Simulation summary

MACE-MPA-0 (machine-learned potential) gives a 2D slab of YCl (No. 166) (1 layer) (remark: doubtful: it includes the strain energy of another functional's geometry) a formation enthalpy of -1.60 eV/atom.
When TiSi (Pnma) is measured, the density is 4.21 g/cm³ (X-ray). DFT-r2SCAN gives TiSi (No. 63) a mass density of 4.28 g/cm3, an energy relative to the most stable decomposition products of -40 meV per atom, a cohesive energy per atom of 5.47 eV/atom and a DOS at the Fermi level of 0.31 per eV per atom.
DFT-PBE gives LuNiSn4 (No. 65) a largest single-site spin moment (m_max) of 0.000 μ_B.
r2SCAN+rVV10 gives the (331) surface of YO (Fm-3m) a surface energy σ of 1.14 J m-2.
SCAN predicts that AlBNAs (No. 160) (remark: doubtful: it includes the strain energy of another functional's geometry) has a formation enthalpy of -0.71 eV/atom.
GFN1-xTB (tight binding) predicts that beta-Sn (No. 141) (+0.8% biaxial strain in the (001) plane) has a lowest zone-center optical phonon frequency (negative if imaginary) of -54.45 cm⁻¹.
DFT-PBEsol gives NaCoF4 (No. 65) a largest single-site spin moment (m_max) of 2.917 μ_B.
r2SCAN gives CuGaSe2 containing 10^20.2 Zn atoms/cm³, grown at 800 °C, anion richness 1 (0 = anion-poor, 1 = anion-rich) and copper share 1 an acceptor level EA of 0.0408 eV.
Measurements on Sc (P63/mmc) at ambient pressure find a shear modulus of 29.4 GPa (298 K), a Young's modulus of 74.4 GPa (CRC handbook value), a C12 of 44.8 GPa (single crystal, 300 K) and a C33 of 107 GPa (295 K, measured values compiled by Hearmon). Measurements on Sc (hcp, P63/mmc) at ambient pressure find a C11 of 99.3 GPa (single crystal, 298 K) and a C13 of 29.4 GPa (single crystal, 298 K). PET-OMAD-S (machine-learned potential) gives α-Sc (at 6 GPa) an isotropic shear modulus μ (Hill approximation) of 30.86 GPa, a Young's modulus (Voigt–Reuss–Hill average) of 80.07 GPa, an elastic modulus C11 of 106.5 GPa, an elastic modulus C12 of 43.20 GPa, an elastic modulus C13 of 45.91 GPa and an elastic modulus C33 of 110.2 GPa.
G0W0 from r2SCAN (with r2SCAN's spin-orbit coupling added) predicts that Ga2SiAsSe2 (P3m1) has a theoretical spin-orbit-corrected G0W0 minimum direct gap of 2.19 eV and a theoretical Eg,dir − Eg (G0W0+SOC) of 0.61 eV.
r2SCAN+rVV10 gives TlInS2-III (No. 194) a magnetic moment of 0.00 Bohr magnetons per atom.
MACE-MPA-0 (machine-learned potential) predicts that CuAl4 (No. 87) has a volume of 15.4 A^3/atom.
PET-OMat-S (machine-learned potential) predicts that ordered In0.5Ga0.5Sb (No. 156) has a volume of 33.4 A^3/atom.
r2SCAN+rVV10 predicts that cotunnite-type CaH2 (No. 62) has a theoretical minimum vertical gap between the valence and conduction bands of 4.20 eV.
DFT-PBEsol predicts that Sr3TcN3 (Cmcm) has a magnetic moment of 0.00 Bohr magnetons per atom.
DFT-r2SCAN predicts that Ag2BaGeTe4 (No. 23) has a mass density of 5.86 g/cm3, a cohesive energy per atom of 3.21 eV/atom and a DOS at the Fermi level of 0.04 per eV per atom.